{"compound": "Ba5Ga5Bi", "space_group": "P-6m2", "method": "r2SCAN", "formation energy relative to the convex hull [meV atom⁻¹]": 16, "atomization energy per atom [eV/atom]": 3.10, "DOS at the Fermi level [per eV per atom]": 0.23, "unrenormalised electronic heat capacity coefficient [mJ/(mol K²)]": 6.1, "D_calc [g/cc]": 5.98, "formation enthalpy with spin-orbit coupling [eV/atom]": -0.669}
{"compound": "SrYAl6", "space_group": "Pmm2", "method": "r2SCAN", "formation energy relative to the convex hull [meV atom⁻¹]": 100, "atomization energy per atom [eV/atom]": 3.71, "DOS at the Fermi level [per eV per atom]": 0.41, "unrenormalised electronic heat capacity coefficient [mJ/(mol K²)]": 7.76, "D_calc [g/cc]": 3.28}
{"compound": "hexagonal CdSe", "method": "PBEsol", "lowest ω_opt(Γ) (< 0 if imaginary) [cm^-1]": 29.78, "average linear thermal expansion coefficient at 300 K [10⁻⁶/K]": 3.409, "in-plane (⊥ c) coefficient of linear thermal expansion at 300 K [10⁻⁶/K]": 3.862, "linear thermal expansion coefficient parallel to the c axis at 300 K [10⁻⁶/K]": 2.503, "Grüneisen coefficient at a temperature of 300 K": 0.377, "C_P(T = 300 K) [J/(mol K)]": 48.18, "experiment": "linear thermal expansion coefficient = 3.8 10⁻⁶/K (300 K), linear thermal expansion coefficient = 4.4 10⁻⁶/K (wurtzite, in the basal plane, 300 K), linear thermal expansion coefficient = 2.76 10⁻⁶/K (wurtzite, along c, 300 K), heat capacity = 11.855 cal/(mol K) (298 K)"}
{"compound": "NdRhSn", "space_group": "P-62m", "method": "r2SCAN", "remark": "4f levels left out", "formation energy relative to the convex hull [meV atom⁻¹]": 0.0, "DOS at the Fermi level [per eV per atom]": 0.79, "unrenormalised electronic heat capacity coefficient [mJ/(mol K²)]": 5.58, "D_calc [g/cc]": 9.11, "formation enthalpy with spin-orbit coupling [eV/atom]": -0.908}
{"compound": "NiCu3", "space_group": "Pm-3m", "method": "r2SCAN, harmonic, at constant volume", "harmonic vibrational heat capacity at 298 K calculated with r2SCAN [J/(mol K)]": 92.8}
{"compound": "MgZr2Cu2", "space_group": "P4/mbm", "method": "r2SCAN", "formation energy relative to the convex hull [meV atom⁻¹]": 16, "atomization energy per atom [eV/atom]": 4.31, "DOS at the Fermi level [per eV per atom]": 0.76, "unrenormalised electronic heat capacity coefficient [mJ/(mol K²)]": 9.00, "D_calc [g/cc]": 6.14}
{"compound": "Hg2PaBr5", "space_group": "I4/mmm", "method": "r2SCAN+rVV10", "formation energy relative to the convex hull [meV atom⁻¹]": 94, "atomization energy per atom [eV/atom]": 3.05, "DOS at the Fermi level [per eV per atom]": 0.62, "unrenormalised electronic heat capacity coefficient [mJ/(mol K²)]": 11.68, "D_calc [g/cc]": 5.84, "formation enthalpy with spin-orbit coupling [eV/atom]": -1.079}
{"compound": "amorphous silicon oxynitride (SiO0.687N0.875)", "method": "r2SCAN+rVV10", "remark": "a learned potential made the glass", "phonon contribution to the entropy at 300 K [k_B per atom]": 1.32, "ZPE [meV atom⁻¹]": 109}
{"compound": "PdSb4", "space_group": "P21/c", "method": "r2SCAN+rVV10", "formation energy relative to the convex hull [meV atom⁻¹]": 79, "atomization energy per atom [eV/atom]": 3.26, "DOS at the Fermi level [per eV per atom]": 0.35, "unrenormalised electronic heat capacity coefficient [mJ/(mol K²)]": 4.20, "D_calc [g/cc]": 7.49, "formation enthalpy with spin-orbit coupling [eV/atom]": -0.130}
{"compound": "TaMnRuPt", "space_group": "Pmmm", "method": "r2SCAN", "formation energy relative to the convex hull [meV atom⁻¹]": 86, "atomization energy per atom [eV/atom]": 6.30, "DOS at the Fermi level [per eV per atom]": 0.52, "unrenormalised electronic heat capacity coefficient [mJ/(mol K²)]": 4.88, "D_calc [g/cc]": 14.76, "formation enthalpy with spin-orbit coupling [eV/atom]": -0.510}
{"compound": "W0.48Zr0.38Al0.14 amorphous alloy", "method": "r2SCAN", "remark": "a learned potential made the glass", "DOS at the Fermi level [per eV per atom]": 0.78, "bare linear-in-T coefficient of the electronic specific heat [×10⁻⁴ k_B/K per atom]": 2.2}
{"compound": "BaMn3As3", "space_group": "P63/m", "method": "PBEsol+DMFT", "electronic specific heat coefficient C_el/T [mJ/(mol K²)]": 55.503}
{"compound": "ZrMoC2", "space_group": "P63/mmc", "method": "PBEsol+DMFT", "electronic specific heat coefficient C_el/T [mJ/(mol K²)]": 0.340}
{"compound": "chalcopyrite MgSnSb2", "method": "PBEsol", "lowest ω_opt(Γ) (< 0 if imaginary) [cm^-1]": 35.83, "average linear thermal expansion coefficient at 300 K [10⁻⁶/K]": 1.818, "Grüneisen coefficient at a temperature of 300 K": 0.187, "C_P(T = 300 K) [J/(mol K)]": 95.20, "entropy at 298.15 K [J/(mol K)]": 166.68}
{"compound": "Ta4W3Mo4", "space_group": "C2/m", "system": "(110) surface, 8.9 Å film", "method": "PBEsol+DMFT", "electronic specific heat coefficient C_el/T [mJ/(mol K²)]": 22.25}
{"compound": "PtRh3Al", "space_group": "Imm2", "method": "PBEsol+DMFT", "electronic specific heat coefficient C_el/T [mJ/(mol K²)]": 13.375}
{"compound": "ordered Sc1.5In0.5N", "space_group": "P63/mmc", "system": "element: In, at: M", "method": "r2SCAN, harmonic, at constant volume", "harmonic vibrational heat capacity at 298 K calculated with r2SCAN [J/(mol K)]": 61.5}
{"compound": "VMoS2Se2", "space_group": "R3m", "system": "(0001) in-plane biaxial strain of -2.4%, no out-of-plane cell relaxation", "method": "PBEsol+DMFT", "electronic specific heat coefficient C_el/T [mJ/(mol K²)]": 12.216}
{"compound": "LaY3Co", "space_group": "Pm-3m", "method": "r2SCAN", "formation energy relative to the convex hull [meV atom⁻¹]": 76, "atomization energy per atom [eV/atom]": 4.18, "DOS at the Fermi level [per eV per atom]": 1.17, "unrenormalised electronic heat capacity coefficient [mJ/(mol K²)]": 13.75, "D_calc [g/cc]": 5.05}
{"compound": "K2NbTe3O12", "space_group": "R-3m", "method": "r2SCAN", "formation energy relative to the convex hull [meV atom⁻¹]": 25, "atomization energy per atom [eV/atom]": 4.35, "DOS at the Fermi level [per eV per atom]": 0.17, "unrenormalised electronic heat capacity coefficient [mJ/(mol K²)]": 7.2, "D_calc [g/cc]": 4.54, "formation enthalpy with spin-orbit coupling [eV/atom]": -1.614}
{"compound": "Nb3Au", "space_group": "P4/mmm", "method": "r2SCAN", "lowest ω_opt(Γ) (< 0 if imaginary) [cm^-1]": 112.3, "average linear thermal expansion coefficient at 300 K [10⁻⁶/K]": 8.231, "Grüneisen coefficient at a temperature of 300 K": 1.981, "C_P(T = 300 K) [J/(mol K)]": 99.20, "entropy at 298.15 K [J/(mol K)]": 151.12}
{"compound": "SrPtAs", "space_group": "I41md", "method": "r2SCAN", "formation energy relative to the convex hull [meV atom⁻¹]": 0.0, "atomization energy per atom [eV/atom]": 4.61, "DOS at the Fermi level [per eV per atom]": 0.36, "unrenormalised electronic heat capacity coefficient [mJ/(mol K²)]": 2.55, "D_calc [g/cc]": 8.53, "formation enthalpy with spin-orbit coupling [eV/atom]": -1.138, "experiment": "SrPtAs (P63/mmc): Sommerfeld coefficient = 7.32 mJ/(mol K²)"}
{"compound": "CaScIn4O8", "space_group": "R3m", "method": "r2SCAN", "formation energy relative to the convex hull [meV atom⁻¹]": 91, "atomization energy per atom [eV/atom]": 5.03, "DOS at the Fermi level [per eV per atom]": 0.13, "unrenormalised electronic heat capacity coefficient [mJ/(mol K²)]": 4.2, "D_calc [g/cc]": 5.67}
{"compound": "Ga2AlNAs2", "space_group": "Cm", "method": "PBEsol", "lowest ω_opt(Γ) (< 0 if imaginary) [cm^-1]": 77.19, "average linear thermal expansion coefficient at 300 K [10⁻⁶/K]": 6.185, "Grüneisen coefficient at a temperature of 300 K": 0.849, "C_P(T = 300 K) [J/(mol K)]": 130.02, "entropy at 298.15 K [J/(mol K)]": 161.16}